| Compound | Space group | Case | Functional | Remark | Result | lab value |
|---|---|---|---|---|---|---|
| IrZr10Sb5 | I422 | - | r2SCAN meta-GGA | - | interband ε2 at 3 eV 11; interband ε2 at 5 eV 11 | - |
| GaCrSbO6 | P42nm | at 300 K | r²SCAN+U | - | cutoff frequency for 50% of the phonon heat transport in 100 nm grains 119 1/cm; cutoff frequency for 90% of the phonon heat transport in 100 nm grains 259 1/cm | - |
| Ti3Ni4 | I4/mmm | - | r2SCAN meta-GGA | - | N(E) within ~0.2 eV of EF 1.005 states/eV per atom | - |
| AgPO3 | P2_1/c | lithium interstitial defect (Li_i), in the growth environment that most promotes this defect | r²SCAN with HSE06 band edges | further charges may be stable | ΔEf(q = +1) with the Fermi energy at the VBM -0.66 eV; ΔEf(q = 0) with the Fermi energy at the VBM 2.48 eV | - |
| glassy O₀.₅₇₁₄In₀.₁₄₂₉Ga₀.₁₄₂₉Zn₀.₁₄₂₉ | - | Ni interstitial (Niᵢ) | HSE06 hybrid DFT | this method missed its lab check; a learned potential made the glass; often inside a band | standard deviation over sites of the vertical charge transition level above the VBM, charge +2 to +3 0.08 eV | - |
| GaInAg2Te2Se2 | C2 | - | AMSET (on r²SCAN's bands) | - | electron mobility in the photodiode 1136.9 cm2/V·s; hole mobility in the photodiode 56.6 cm2/V·s | - |
| paracelsian-type Ga2SrSi2O8 | - | substitutional aluminum on the silicon site (AlSi), 4e (0.06, 0.08, 0.74) | HSE06 hybrid DFT | further charges may be stable | (0/-1) thermodynamic transition level above the valence band edge 1.23 eV; (0/-1) thermodynamic transition level below the conduction band edge 4.73 eV | - |
| InAgSe2 | R-3m | -0.75% isotropic strain within the (11-20) plane | MACE-MPA-0 (machine-learned potential) | without LO-TO splitting | maximum zone-center phonon frequency (no LO-TO splitting) 145 1/cm | unstrained InAgSe2 (I-42d): highest zone-centre phonon = 219 cm⁻¹ (single crystal, polarised far-infrared reflectivity at room temperature) |
| Mg3HgSe3Te | P3m1 | +2.4% isotropic strain within the (11-20) plane | r2SCAN meta-GGA | - | softest optical mode frequency at q = 0 (negative if unstable) 24.83 1/cm | - |
| NiGe(101)/Ge(111) contact with Se dopant atoms on interfacial Ge sites | - | sheet concentration of 1.79×10¹⁴ atoms/cm² | HSE06 hybrid DFT | an idealized interface; the same calculation in r2SCAN failed its lab check | site energy w.r.t. the main interface site (substitutional, bulk-like Ge) 2.77 eV; energy at the substitutional site in the third Ge atomic layer relative to the main interface site 2.08 eV; impurity energy on the Ge sublattice in the first atomic plane of NiGe, referenced to the principal interfacial site 0.00 eV; energy at the Ge site in bulk NiGe relative to the main interface site 1.57 eV | - |
| SnCu2F8 | C2/m | - | r2SCAN meta-GGA | - | root mean square displacement (RMSD) of Cu along the crystallographic a axis at 298 K 0.094 angstrom; RMS atomic displacement (Cu, b axis, 298 K) 0.096 angstrom; square root of the c-axis mean-square displacement (MSD) of Cu at 298 K 0.116 angstrom; root mean square displacement (RMSD) of Sn along the crystallographic a axis at 298 K 0.089 angstrom; RMS atomic displacement (Sn, b axis, 298 K) 0.086 angstrom; square root of the c-axis mean-square displacement (MSD) of Sn at 298 K 0.104 angstrom | - |
| CdGa4As4S | R3m | S vacancy, in the growth that favours it most | r²SCAN with HSE06 band edges | - | ΔEf(q = +2) with the Fermi energy at the VBM 1.24 eV; ΔEf(q = +1) with the Fermi energy at the VBM 1.67 eV; ΔEf(q = 0) with the Fermi energy at the VBM 1.14 eV; ΔEf(q = -1) with the Fermi energy at the VBM 2.23 eV; ΔEf(q = -2) with the Fermi energy at the VBM 3.55 eV | - |
| ordered Ga0.5Al0.5P | P-4m2 | - | r2SCAN meta-GGA | - | effective mass of electrons in the (001) plane 0.61 m_0; me* along c 0.40 m_0 | - |
| Ti3Sn | Pm-3m | Pt substituting for Sn, 25% Pt | r2SCAN meta-GGA | - | N(E) within ~0.4 eV of EF 1.253 states/eV per atom | - |
| ZrCaTeO6 | P-31c | - | r2SCAN meta-GGA | - | electron Fröhlich coupling constant 3.12; e⁻ polaron binding energy 207 meV; average LO phonon energy 66 meV | - |
| LuThPt2 | Amm2 | - | r2SCAN meta-GGA | - | EFG tensor eigenvalue Vzz for Lu -2.79 ×10²¹ V/m²; quadrupole asymmetry parameter for lutetium 0.85; Lu quadrupolar coupling constant CQ (absolute value) 235 MHz; highest Lu NQR frequency 46.6 MHz; EFG tensor eigenvalue Vzz for Th -5.16 ×10²¹ V/m² | - |
| MnTi2Zr | P4/mmm | - | r2SCAN meta-GGA | - | Ti–Mn nearest-neighbor distance 2.55 angstrom; shortest Zr–Zr bond length 3.03 angstrom | - |
| InGa5 | Immm | - | r2SCAN meta-GGA | - | indium 5s occupation number per atom 1.4; centroid of the occupied In 5s PDOS (EF = 0) -3.99 eV; indium 5p occupation number per atom 1.3; centroid of the occupied In 5p PDOS (EF = 0) -3.70 eV; gallium 4s occupation number per atom 1.1; centroid of the occupied Ga 4s PDOS (EF = 0) -5.84 eV | - |
| LaTaGe | P4/nmm | Ga substituting for Ge, 1 in 8 | BEEF-vdW | doubtful: it includes the strain energy of another functional's geometry | substitution energy 0.81 eV | - |
| TeO2 | Fdd2 | - | r2SCAN meta-GGA | - | ε(0) 17.3 | TeO2 (paratellurite, P41212): static permittivity = 23.44 (single crystal, 300 K) |
| MgBaSi | Pnma | p-type conduction | r²SCAN + spin-orbit coupling | The undoped crystal's own electrons and holes change the coefficient by 10 μV/K or more up to 10¹⁸ per cm³ at 300 K, up to 10¹⁹ at 600 K and up to 10²⁰ at 900 K, and the second set's often at heavier doping and lower temperature too. Those values hang on the gap, and on giving electrons and holes the same relaxation time. r2SCAN usually makes a gap too narrow. HSE06 gives these bands a gap of 0.37 eV | Seebeck coefficient S at T = 600 K and doping concentration 1e+18 cm⁻³ 84 μV K⁻¹; Seebeck coefficient S at T = 600 K and doping concentration 1e+19 cm⁻³ 255 μV K⁻¹; Seebeck coefficient S at T = 600 K and doping concentration 1e+20 cm⁻³ 233 μV K⁻¹; Seebeck coefficient S at T = 600 K and doping concentration 1e+21 cm⁻³ 72 μV K⁻¹ | - |
| amorphous Al62B20Si11Ca7 oxide | - | - | r²SCAN+rVV10 | a learned potential made the glass | Cahill-Pohl minimum thermal conductivity at 300 K 1.3 W/mK; Cahill–Pohl κ_min in the high-temperature limit 1.6 W/mK; longitudinal speed of sound 7.15 km/s; transverse elastic wave velocity 3.90 km/s | - |
| TiZn2Ag4GeTe8 | C2 | - | r2SCAN meta-GGA | - | E_f -0.32 eV per atom | - |
| C3H6N8O6 | P-1 | pressure: 2 GPa | DFT-LDA | doubtful | direction-averaged hole mass mh (harmonic mean) 4.125 m_0 | - |